compound; symmetry; functional; V0 (RPA) [A^3/atom]; measured
Ba2BiSbO6; Fm-3m; the RPA on the volume (on r²SCAN's orbitals); 15.67; volume = 15.79 Å³/atom (diffraction)